Formula & Symmetry & System & Functional & Volume per atom [Å^3/atom] & experiment \\
\hline
hafnium telluride (HfTe) & P-6m2, no. 187 & - & MS-PBEl & 22.9 & - \\
Mg2AsP7 & P1, no. 1 & - & PBEsol & 19.8 & - \\
Ag-Cu compound AgCu8 & I4/mmm, no. 139 & - & HSE06 & 12.7 & - \\
tantalum sulfide (TaS2) & R-3m, no. 166 & - & r²SCAN+D3(BJ) & 19.5 & TaS2 (Fmm2): volume = 35.06 Å³/atom (diffraction) \\
C14H24Br3CoN4 & P-1, no. 2 & - & r²SCAN+rVV10 & 9.4 & volume = 9.76 Å³/atom (100 K, diffraction) \\
SiTe2 & P21/c, no. 14 & - & r²SCAN+D3(BJ) & 33.7 & - \\
Mn-Pt-Cu compound Mn2Pt3Cu & Pmmm, no. 47 & - & r2SCAN & 14.3 & - \\
InGa2Al3Se3S3 & P31m, no. 157 & - & PET-MAD-S 1.6+D3(BJ) (machine-learned potential) & 23.6 & - \\
CsAg2PuBr6 & P-1 & - & r²SCAN+U & 37.8 & - \\
SrMg3S4 & P4/mmm & - & PBEsol & 20.1 & - \\
manganese iron germanide (Mn3FeGe3) & P-1, no. 2 & - & r2SCAN & 14.3 & - \\
Al3GaTeSe2S & Pm, no. 6 & - & rVV10 & 26.6 & - \\
calcium zirconium niobium nitride (Ca2ZrNbN4) & P2/m, no. 10 & - & r2SCAN & 12.6 & - \\
orthorhombic BaSiO3 & - & biaxially strained by +1.2% in the (001) plane & r2SCAN & 16.3 & - \\
Cs2Ni3RhF12 & R-3m & - & r²SCAN+U & 15.3 & - \\
cesium magnesium mercury iodide (Cs2MgHgI6) & P1, no. 1 & - & r²SCAN+rVV10 & 45.9 & - \\
nickel tin arsenide (Ni5SnAs2) & Immm, no. 71 & - & r²SCAN+rVV10 & 13.2 & - \\
Pd-In compound Pd3In & Pm-3m, no. 221 & ε_[001] = -1%, uniaxial & PET-OMAD-S (machine-learned potential) & 15.6 & - \\
Y-Ta-Fe compound YTa2Fe9 & R-3m, no. 166 & - & r2SCAN & 13.9 & - \\
Y6BeSe5 & C2/m & - & r2SCAN & 24.0 & - \\
Ag3SbS4 & Pnma & no spin & r²SCAN+rVV10 & 22.8 & - \\
Hf3SbN & Cmcm, no. 63 & - & r2SCAN & 17.5 & - \\
strontium hafnium phosphide (SrHfP2) & R-3m, no. 166 & - & HSE06 & 22.7 & - \\
lanthanum zinc manganese oxide (La2ZnMnO6) & R-3, no. 148 & - & r2SCAN & 11.8 & - \\